DFT results

- ordered Hf$_{0.5}$Ti$_{0.5}$O$_2$ (I4$_1$/amd, No. 141): PBE0 cell volume per atom 12.1 Å^3/atom
- InAl$_2$As$_2$Sb (Pm, No. 6): r²SCAN cell volume per atom 26.6 Å^3/atom
- WCrOs (Imma, No. 74): MS-B86bl cell volume per atom 13.9 Å^3/atom
- Zr2As (P-62m): r²SCAN cell volume per atom 19.9 Å^3/atom
- LiAuS (Fddd, No. 70): r²SCAN cell volume per atom 19.1 Å^3/atom; vs expt.: volume 18.69 Å³/atom (153 K, diffraction)
- FeCo$_5$ (P4/mmm, No. 123): r²SCAN cell volume per atom 11.0 Å^3/atom
- BaBi$_2$O$_6$ (P$\bar{3}$1m, No. 162): HSE cell volume per atom 17.3 Å^3/atom
- GaBP$_2$ (P$\bar{4}$m2, No. 115), uniaxial strain ∥ [001]: -1%: PET-OMAD-S (machine-learned potential) cell volume per atom 15.3 Å^3/atom
- GeH$_3$F$_2$NOS (P$\bar{1}$, No. 2), pressure: 0.5 GPa: HSE06+D3 cell volume per atom 13.3 Å^3/atom
- NaRuF6 (R-3), +1% biaxial strain in the (0001) plane: GGA-PBEsol (remark: doubtful: two programs disagree under PBEsol) cell volume per atom 16.9 Å^3/atom
- Ag$_3$Sb$_4$Te$_8$ (C2/m, No. 12): r²SCAN+rVV10 cell volume per atom 29.1 Å^3/atom
- CsZn2CrI8 (R-3): r²SCAN+U+rVV10 cell volume per atom 36.9 Å^3/atom
- Sr3Fe2TeO9 (P-3c1): r²SCAN+U cell volume per atom 12.4 Å^3/atom
- TiSnS3 (Pnma): r²SCAN+rVV10 cell volume per atom 21.5 Å^3/atom
- Co$_2$IrSb$_6$ (P$\bar{3}$1m, No. 162): r²SCAN cell volume per atom 21.5 Å^3/atom
- Mg$_{56}$GeSi$_7$N$_{48}$ (F222, No. 22): r²SCAN cell volume per atom 11.4 Å^3/atom
- ordered Sn$_{0.25}$Si$_{0.375}$Ge$_{0.375}$ (Cm, No. 8): DFT-LDA cell volume per atom 23.3 Å^3/atom
- LaCu$_2$P$_2$ (I4/mmm, No. 139): MS-B86bl cell volume per atom 16.8 Å^3/atom
- HfTiMo2N4 (C2/m): GGA-PBEsol cell volume per atom 10.2 Å^3/atom
- NbMoRuCo (F$\bar{4}$3m, No. 216): GGA-PBEsol cell volume per atom 14.0 Å^3/atom
- WCo7 (P-6m2): r²SCAN cell volume per atom 11.1 Å^3/atom
- SrMgAg$_5$ (I$\bar{4}$m2, No. 119): GGA-PBEsol cell volume per atom 20.0 Å^3/atom
- tricobalt tellurate (C2/c, No. 15): r²SCAN+U cell volume per atom 11.3 Å^3/atom; vs expt.: volume 11.28 Å³/atom (292 K, diffraction)
- Ti2W3 (R-3m): EAM (force field) cell volume per atom 16.7 Å^3/atom
- MoSiO$_5$ (I4mm, No. 107): r²SCAN+rVV10 cell volume per atom 14.5 Å^3/atom
- CeGa (Cmcm, No. 63): GGA-PBEsol cell volume per atom 24.1 Å^3/atom
- Sn6NO (R-3): r²SCAN cell volume per atom 21.6 Å^3/atom
- ordered ZnSn0.5Si0.5SbP (P1): PET-MAD-S 1.6 (machine-learned potential) cell volume per atom 24.7 Å^3/atom
- La$_2$Au$_2$Al (C2/m, No. 12): r²SCAN cell volume per atom 25.3 Å^3/atom
- TiAgZn$_2$ (Fm$\bar{3}$m, No. 225): r²SCAN cell volume per atom 15.2 Å^3/atom
- HfCu$_2$ (P6/mmm, No. 191): rSCAN cell volume per atom 14.9 Å^3/atom
- zinc-blende aluminium phosphide, uniaxial strain ∥ [111]: +2.4%: r²SCAN+D3(BJ)-ATM cell volume per atom 20.6 Å^3/atom